r2SCAN gives ScNbMnFe (space group P42/mmc) (+4.5% biaxial strain in the (001) plane) a total magnetic moment per atom of 0.92 μB per atom.

HSE06 predicts that cubic Zn$_{2}$Sc$_{6}$O (space group Fm$\bar{3}$m) has a mean atomic volume of 18.9 A^3/atom.

r2SCAN gives the tetragonal Tl$_{2}$CdGeS$_{4}$ (100) surface (space group I$\bar{4}$2m) (3.8 Å film) a surface energy γ of 0.27 J m-2.

a dielectric-dependent hybrid + SOC gives the BaTiO$_{3}$–YInO$_{3}$ heterointerface, (001) orientation, at the in-plane lattice constant of SrTiO$_{3}$ a VBO (BaTiO$_{3}$ relative to YInO$_{3}$) of -0.073 eV, a computed band gap of BaTiO$_{3}$ of 3.203 eV and a computed band gap of YInO$_{3}$ of 4.898 eV.

When CoPtF6 (R-3) is measured, the density is 6.09 g/cm³ (LiSbF6 type, powder). r2SCAN gives CoPtF6 (space group R-3) a mass density of 6.23 g/cc, a signed distance to the hull of all other phases (positive above) of -89 meV per atom and a cohesion energy of 3.80 eV/atom.

r2SCAN gives monoclinic SrCaP$_{4}$ (space group C2) a mean atomic volume of 22.5 A^3/atom.

r2SCAN+rVV10 with HSE06 band edges gives tetragonal BaTe$_{2}$(101) contacted by cubic LaPd$_{3}$(110) (remark: this method failed a lab check: a barrier's change between two metals on one substrate) a Schottky barrier height for electrons of 0.867 eV and a Schottky barrier height for holes of 0.213 eV.

r2SCAN predicts that tetragonal FeCo$_{4}$Al$_{3}$ (space group P4/mmm) has an elongation ratio of the Wulff shape of 1.01, a Wulff shape flatness of 1, a ⟨γ⟩_Wulff of 2.43 J m-2, a 5 nm particle formation energy of -0.222 eV/atom and a sphericity (Wulff construction) of 0.93.

r2SCAN predicts that tetragonal Sr$_{4}$Al$_{6}$CrO$_{16}$ (space group I$\bar{4}$m2) has an electric field gradient V$_{zz}$ at Sr of 11.3 ×10²¹ V/m², an asymmetry parameter of the electric field gradient at Sr of 0.07, a magnitude of the Sr quadrupole coupling constant of 83.5 MHz, a frequency of the uppermost Sr NQR line of 13.9 MHz, an electric field gradient V$_{zz}$ at Cr of -1.23 ×10²¹ V/m² and an asymmetry parameter of the electric field gradient at Cr of 0.00.

r2SCAN predicts that ThPuP2 (space group R-3m) has an interband part of Im ε(ω) at a photon energy of 0.5 eV of 13, an interband part of Im ε(ω) at a photon energy of 0.75 eV of 46, an interband part of Im ε(ω) at a photon energy of 1 eV of 40, an interband part of Im ε(ω) at a photon energy of 1.25 eV of 19, an interband part of Im ε(ω) at a photon energy of 1.5 eV of 12 and an interband part of Im ε(ω) at a photon energy of 2 eV of 6.6.

r2SCAN gives tetragonal NaPbRhF$_{6}$ (space group P4$_{2}$nm) a conduction-band effective mass parallel to the ab plane of 3.9 m_0 and an electron effective mass along [001] of 14 m_0.

Experimentally, CsCoO2 (Cmce) has an ordered moment of 2.628 μB (for Co, 300 K, neutron powder diffraction). r2SCAN+U gives CsCoO2 (space group C2/c) a largest site-resolved magnetic moment of 2.71 μ_B, a magnetic polarization J of 0.20 T and an energy change from FM to the most stable non-FM ordering of -245 meV per magnetic atom.

r2SCAN gives tetragonal YRh$_{4}$Sn$_{6}$ (space group I$\bar{4}$2m) a mean atomic volume of 21.1 A^3/atom.

HLE16 gives trigonal Na$_{2}$SrMnP$_{2}$O$_{8}$ (space group P$\bar{3}$m1) a computed bandgap of 4.67 eV.

r2SCAN predicts that rhombohedral Fe$_{4}$Be$_{21}$B$_{3}$ (space group R$\bar{3}$m) has a mass density of 3.41 g/cc, a signed distance to the hull of all other phases (positive above) of 27 meV per atom, a cohesion energy of 4.27 eV/atom and an electronic density of states at the Fermi level N(E$_{F}$) of 0.14 per eV per atom.

r2SCAN predicts that tetragonal SrPdSn$_{2}$Ge (space group I4mm) has a stiffness coefficient c$_{11}$ of 97.5 GPa, a stiffness coefficient c$_{12}$ of 49.1 GPa, a stiffness coefficient c$_{13}$ of 54.5 GPa, a stiffness coefficient c$_{33}$ of 106 GPa, a stiffness coefficient c$_{44}$ of 31.1 GPa and a stiffness coefficient c$_{66}$ of 27.6 GPa.

AM05 gives MnP-type vanadium monosulfide (+1% biaxial strain in the (001) plane) a computed bandgap of 0.00 eV.

r2SCAN gives hexagonal Ti$_{4}$AuAlN$_{2}$ (space group P$\bar{6}$m2) a bandgap calculated with spin–orbit coupling (SOC) of 0.00 eV.

HSE06 gives Co on Ta's site in TbTaO4 (space group C2/c) (remark: 4f levels left out) an E(-2/-1) - E$_{VBM}$ of 1.80 eV, an E$_{CBM}$ - E(-2/-1) of 3.91 eV, an E(-3/-2) - E$_{VBM}$ of 3.17 eV and an E$_{CBM}$ - E(-3/-2) of 2.53 eV.

r2SCAN gives orthorhombic RbTb$_{2}$CuS$_{4}$ (space group Cmcm) a nearest-neighbour Cu–S distance of 2.33 angstrom, a nearest-neighbour Tb–S distance of 2.71 angstrom and a nearest-neighbour Rb–S distance of 3.21 angstrom.

PBEsol predicts that tetragonal hafnium titanate (space group I4$_{1}$/amd) has a c$_{33}$ of 387.7 GPa, a c$_{44}$ of 24.83 GPa, a Poisson's ratio (Voigt–Reuss–Hill average) of 0.386, a longitudinal wave velocity of the polycrystalline aggregate of 6.451 km/s, a S-wave velocity of the polycrystalline material of 2.781 km/s and a θ$_{D}$^el of 409.0 K.

HSE06 predicts that Lu4V3IrB16 (space group Pm) (remark: the magnetic order is undecided) has a total magnetic moment per atom of 0.00 μB per atom.

HISS predicts that LaAlSeS (space group Pm) has a K$_{0}$ of 67 GPa.

r2SCAN predicts that tetragonal Fe$_{5}$Ni$_{4}$ (space group I4/mmm) has a shear modulus of elasticity of 72 GPa and a Young's modulus of elasticity of 193 GPa.

MACE-MPA-0+D3(BJ) (machine-learned potential) predicts that monoclinic La$_{2}$ScSbTe$_{6}$ (space group Cm) has a lowest q = 0 optical phonon frequency ν$_{opt}$ (minus sign if imaginary) of 38.50 cm-1.

r2SCAN gives the 121Sb Mössbauer resonance in trigonal Zr$_{4}$CSb$_{2}$P (space group P$\bar{3}$m1) a Sb isomer shift relative to InSb of 1.06 mm/s, a Mössbauer quadrupole coupling of antimony of 4.30 mm/s, an electric field gradient V$_{zz}$ at Sb of -9.82 ×10²¹ V/m² and an asymmetry parameter of the electric field gradient at Sb of 0.00.

r2SCAN gives orthorhombic LaGd$_{3}$O$_{4}$Cl$_{4}$ (space group Amm2) a nearest-neighbour Gd–O distance of 2.26 angstrom, a nearest-neighbour La–O distance of 2.36 angstrom, a nearest-neighbour La–Cl distance of 3.10 angstrom and a nearest-neighbour Gd–Cl distance of 3.11 angstrom.

r2SCAN predicts that monoclinic Li$_{2}$TiOS$_{2}$ (space group P2$_{1}$/c) has a m$_{h}$ at 4° to the (001) plane normal of 1.4 m_0, a m$_{h}$ at 4° to [100] of 2.9 m_0 and a hole eff. mass (b direction) of 3.0 m_0.

HSE06 predicts that Mg on C's site next to a vacancy of C in C (space group Fd-3m) (remark: Mg_C–v_C(-3) may not be converged) has a net magnetic moment of the defect with charge -3 of 1 μ_B.

r2SCAN predicts that RbLiWO4 (space group Cc) has a mean atomic volume of 18.6 A^3/atom.

r2SCAN + SOC gives monoclinic Y$_{4}$MgSe$_{7}$ (space group Cm) (remark: The undoped crystal's own electrons and holes change the coefficient by 10 μV/K or more up to 10¹⁸ per cm³ at 900 K, and the second set's often at heavier doping and lower temperature too. Those values hang on the gap, and on giving electrons and holes the same relaxation time. r2SCAN usually makes a gap too narrow. HSE06 gives these bands a gap of 1.31 eV) a σ/τ in the direction of maximum conductivity at zero doping and T = 600 K of 0.00048 ×10¹⁸ per Ω m s, a σ/τ in the direction of maximum conductivity at zero doping and T = 900 K of 0.020 ×10¹⁸ per Ω m s, a σ$_{2}$/τ (undoped, 600 K) of 0.00041 ×10¹⁸ per Ω m s, a σ$_{2}$/τ (undoped, 900 K) of 0.014 ×10¹⁸ per Ω m s, a lowest principal conductivity over scattering time at 600 K without doping of 0.00030 ×10¹⁸ per Ω m s and a lowest principal conductivity over scattering time at 900 K without doping of 0.012 ×10¹⁸ per Ω m s.

r2SCAN predicts that Ta2Mn3Co (space group R-3m) has an on-site magnetic moment m_Ta of -0.49 μ_B, an on-site magnetic moment m_Mn of 2.50 μ_B and an on-site magnetic moment m_Co of 1.42 μ_B.